r2SCAN meta-GGA gives cubic iron germanide a maximum spin moment within an atomic sphere of 2.26 Bohr magnetons, an average spin splitting within 1 eV below the valence band maximum of 0.081 eV and a mean spin-splitting energy over the first 1 eV of the unoccupied bands of 0.051 eV. Measurements on it find an ordered moment of 1 μB (cubic B20, for Fe, quoted from earlier work). r2SCAN+rVV10 gives La₂Mn₂Se₅ (#46) a maximum spin moment within an atomic sphere of 4.20 Bohr magnetons and an energy of the most stable non-altermagnetic spin configuration with respect to the most stable altermagnetic one of -12 meV per magnetic atom.